{"formula": "Ir11Ni", "sg": "P-6m2", "xc": "GFN1-xTB (tight binding)", "remark": "without LO-TO splitting", "highest phonon wavenumber at q = 0 (without LO–TO splitting) [cm^-1]": 125}
{"formula": "SrZn5", "sg": "P6/mmm", "xc": "PET-OMAD-S (machine-learned potential)", "remark": "without LO-TO splitting", "highest phonon wavenumber at q = 0 (without LO–TO splitting) [cm^-1]": 213}
{"formula": "HfSiC2", "sg": "P-4m2", "xc": "PET-OMat-S+D3(BJ) (machine-learned potential)", "remark": "without LO-TO splitting", "highest phonon wavenumber at q = 0 (without LO–TO splitting) [cm^-1]": 750}
{"formula": "HfPdSi", "sg": "Pnma", "xc": "DFT (PBEsol)", "remark": "without LO-TO splitting", "highest phonon wavenumber at q = 0 (without LO–TO splitting) [cm^-1]": 369}
{"formula": "alpha-MgH2", "sg": "P4_2/mnm", "xc": "PET-OMAD-S (machine-learned potential)", "remark": "without LO-TO splitting", "highest phonon wavenumber at q = 0 (without LO–TO splitting) [cm^-1]": 1493}
{"formula": "VCoSi", "sg": "F-43m", "xc": "DFT (PBEsol)", "remark": "without LO-TO splitting", "highest phonon wavenumber at q = 0 (without LO–TO splitting) [cm^-1]": 373}
{"formula": "BaZnTh2N4", "sg": "P-3m1", "xc": "r2SCAN+rVV10", "remark": "without LO-TO splitting", "highest phonon wavenumber at q = 0 (without LO–TO splitting) [cm^-1]": 782}
{"formula": "hexagonal CdS", "case": "at a pressure of 1.5 GPa", "xc": "DFT (PBEsol)", "remark": "without LO-TO splitting", "highest phonon wavenumber at q = 0 (without LO–TO splitting) [cm^-1]": 307, "experiment": "CdS (F-43m): highest zone-centre phonon = 246 cm⁻¹ (film, 4.1 nm, 100 K, in situ resonant Raman)"}
{"formula": "TiRuPtSi2", "sg": "I-4m2", "case": "on the lattice of ZrRuPtSi2", "xc": "DFT (r2SCAN)", "remark": "without LO-TO splitting", "highest phonon wavenumber at q = 0 (without LO–TO splitting) [cm^-1]": 541}
{"formula": "CsPb3LaTe5", "sg": "R3m", "xc": "r2SCAN+rVV10", "remark": "without LO-TO splitting", "highest phonon wavenumber at q = 0 (without LO–TO splitting) [cm^-1]": 153}
{"formula": "NaBaTeF", "sg": "P4/nmm", "xc": "DFT (r2SCAN)", "remark": "without LO-TO splitting", "highest phonon wavenumber at q = 0 (without LO–TO splitting) [cm^-1]": 263}
{"formula": "Ga3P2N", "sg": "P3m1", "xc": "DFT (PBEsol)", "remark": "without LO-TO splitting", "highest phonon wavenumber at q = 0 (without LO–TO splitting) [cm^-1]": 571}